Calculated properties

[HSE] silver tetracyanoborate [P-43m, cubic]: calculated energy gap = 5.99 eV
[HSE] NaAlTe2 [I4/mcm]: calculated energy gap = 2.02 eV
[GGA-PBEsol] Ba2Sr2ZnAu intermetallic [P-4m2, tetragonal]: calculated energy gap = 0.00 eV
[optB88-vdW] ThOS [P4/nmm]: calculated energy gap = 1.22 eV [experiment: optical gap 2.22 eV (at an unstated temperature, by optical absorption, on a single crystal)]